First-principles data

compound; space group; system; method; remark; result; lab value
Cd2ZnTeO6; R3, no. 146; -; HSE; -; volume 12.3 Å³ per atom; -
Cu2PdH2; I4/mmm, no. 139; in the Li2PdH2 lattice; AM05; -; density of states within about 0.2 eV of the Fermi level 0.250 states/eV per atom; -
As; Pm-3m, no. 221; -; rSCAN; -; calculated band gap 0.00 eV; As (amorphous): band gap = 1.18 eV (300 K)
B2 NiAl; Pm-3m; at 7.5 GPa; GGA-PBEsol; -; "density of states within about 0.2 eV of the Fermi level 0.398 states/eV per atom; mean Fermi velocity 7.511 10⁵ m/s; shear modulus (Hill average) 88.63 GPa; Young's modulus (Hill average) 232.5 GPa; elastic constant C11 261.0 GPa; elastic constant C12 178.3 GPa"; NiAl (Pm-3m) at ambient pressure: shear modulus = 76 GPa, Young's modulus = 195 GPa (single crystal, scanning acoustic microscopy and depth-sensing indentation), C11 = 199 GPa, C12 = 135.4 GPa (single crystal)
Zn2SSe; P3m1; -0.8% biaxial strain in the (0001) plane; GGA-PBEsol; -; "elastic constant C33 142.5 GPa; elastic constant C44 25.03 GPa; energy relative to the unstrained cell 1.645 meV/atom; mean in-plane stress, positive in tension -1.192 GPa; Poisson's ratio (Hill average) 0.320; longitudinal speed of sound in a polycrystal 4.865 km/s"; -
CrHfN2; P4/mmm, no. 123; -; SevenNet-l3i5 (machine-learned potential); -; "elastic constant C44 46.69 GPa; Poisson's ratio (Hill average) 0.360; longitudinal speed of sound in a polycrystal 5.784 km/s; transverse speed of sound in a polycrystal 2.701 km/s; elastic Debye temperature 412.4 K"; -
RaOs2O6; P-1, no. 2; -; r²SCAN; -; "density 10.01 g/cm³; cohesive energy 5.52 eV/atom"; -
omega-phase Ti; -; uniaxial strain ε = -0.5% along [1-100]; EAM (force field); -; "energy relative to the unstrained cell 0.172 meV/atom; uniaxial stress, positive in tension -0.615 GPa"; -
CsLaTe2I; P-3m1, no. 164; -; r2SCAN+rVV10; -; energy of formation -1.43 eV per atom; -
Bi2Pd; I4/mmm; -; r2SCAN+rVV10; -; "density of states within about 0.2 eV of the Fermi level 0.416 states/eV per atom; mean Fermi velocity 8.590 10⁵ m/s"; -
trirutile Al2TeO6; -; -; MACE-MPA-0 (machine-learned potential); -; lowest optical phonon at the zone centre (negative if imaginary) 139.0 cm⁻¹; -
Na2CaPdBi4; P4/nmm, no. 129; -; r2SCAN+rVV10; -; net moment 0.00 μB per atom; -
kotulskite (PdTe); P63/mmc; -; r²SCAN; -; "lowest optical phonon at the zone centre (negative if imaginary) 74.11 cm⁻¹; resistivity from phonons at 300 K (in the basal plane) 31.96 μΩ cm; resistivity from phonons at 300 K (along c) 20.92 μΩ cm; electron-phonon coupling constant λ 0.744; electrons' mean free path at 300 K 4.831 nm"; resistivity = 61.7 μΩ cm (NiAs-type hexagonal, single crystal, 300 K, four-probe resistivity), electron–phonon coupling constant = 0.7 (polycrystal, by McMillan's formula, McMillan formula from Tc and a Debye temperature of 200 K)
ErScCuZn; P4/nmm, no. 129; -; r²SCAN; 4f moments left out; net moment 0.00 μB per atom; -
CsLuI3; P63/mmc; -; r2SCAN+rVV10; -; energy of formation -1.49 eV per atom; -
BaAuP; P-6m2, no. 187; -; r²SCAN; -; volume 25.8 Å³ per atom; -
LuIrSi3; I4mm, no. 107; -; r²SCAN; -; "density 9.03 g/cm³; energy above competing phases 45 meV/atom; cohesive energy 5.83 eV/atom; states at Fermi level 0.23 per eV per atom"; -
cubic AlP; -; uniaxial strain ε = -0.8% along [110]; r²SCAN; -; static permittivity 9.5; unstrained AlP (F-43m): static permittivity = 9.8 (300 K)
Ge2Sb2Te5; R-3m; -; r2SCAN+D4; -; net moment 0.00 μB per atom; -
LiAu5; F-43m, no. 216; -; PET-OMat-S (machine-learned potential); -; energy of formation -0.17 eV per atom; -
Mn2Ru; Pnma, no. 62; -; r²SCAN; -; "density 8.50 g/cm³; energy above competing phases 54 meV/atom; cohesive energy 4.34 eV/atom; states at Fermi level 0.84 per eV per atom"; -
Li5V2Si2O10; Pmm2; -; r2SCAN+U; -; "density 3.08 g/cm³; energy above competing phases 87 meV/atom"; -
AgPbSI; P3m1, no. 156; -; r²SCAN; -; energy of formation -0.44 eV per atom; -
Na3LiCl4; Pm-3m; -; PET-OMat-S (machine-learned potential); doubtful: the cell and its end members may not have kept one structure; energy of mixing from NaCl and LiCl in the Fm-3m structure 25.20 meV/atom; -